Formula; Space group; Case; Functional; Result; experimental value
monoclinic Cd1 F1 O2 Sb1; P21/m, #11; -; DD-r2SCANH; calculated electronic band gap 3.8 eV; -
cubic Eu1 H6 K1 Mn1; F-43m, #216; -; r²SCAN; "hull distance 31 meV per atom; cohesive energy 2.59 eV/atom; density 3.87 g/cm3"; -
NiSi2; Fm-3m; (100) surface, ending in half a plane of Ni over 2 Si; r²SCAN; half the trace of the surface stress tensor (tensile positive) 1.4 N/m; -
monoclinic N1 Pt1 Sr4; C2/c, #15; -; r²SCAN; "elastic stiffness C44 13.3 GPa; elastic stiffness C55 28.3 GPa; elastic stiffness C66 13.6 GPa; elastic stiffness C15 3.6 GPa; elastic stiffness C25 4.1 GPa; elastic stiffness C35 -3.4 GPa"; -
tetragonal Co2 Ir2 Ta1 Zn2 Zr1; P-4m2, #115; -; r²SCAN; mean ε2 over 800–2500 nm (interband only, no Drude term) 25; -
rhombohedral Bi1 S1 Se1 Tl1; R3m, #160; -; HSE; calculated electronic band gap 0.7 eV; Bi1 S1 Se1 Tl1 (trigonal layered, hexagonal setting, S/Se disordered, R-3m): band gap = 0.03 eV (2 K, infrared magneto-transmission)
Sr2Pt4Sn3Sb; P-4m2; -; r²SCAN; "R at λ = 450 nm 47 %; R at λ = 550 nm 60 %; R at λ = 633 nm 64 %; R at λ = 650 nm 64 %"; -
Ti2PtCuGa2; P-6m2; -; r²SCAN; "slope of ln(magnetic moment) vs. ln(volume) 0.55; bulk modulus −V(∂P/∂V) 149 GPa"; -
orthorhombic Cu1 La1 S3 Sr1; Pnma, #62; -; r²SCAN; "Bader volume averaged over Sr sites 18.4 Å3; Bader volume averaged over La sites 20.7 Å3; Bader volume averaged over Cu sites 13.6 Å3; Bader volume averaged over S sites 27.3 Å3"; -
AgZnGa2; C2/c; -; r²SCAN; "elastic stiffness C44 21.0 GPa; elastic stiffness C55 38.8 GPa; elastic stiffness C66 12.1 GPa; elastic stiffness C15 16.0 GPa; elastic stiffness C25 -3.6 GPa; elastic stiffness C35 22.9 GPa"; -
Zr3Pd2Zn7; R-3m; -; r²SCAN; net magnetization 0.2 μB per atom; -
orthorhombic Au1 Na1 Po1; Pnma, #62; -; r2SCAN+rVV10; "hull distance 56 meV per atom; cohesive energy 2.89 eV/atom; density 8.01 g/cm3; energy of formation including the spin-orbit interaction -0.361 eV/atom"; -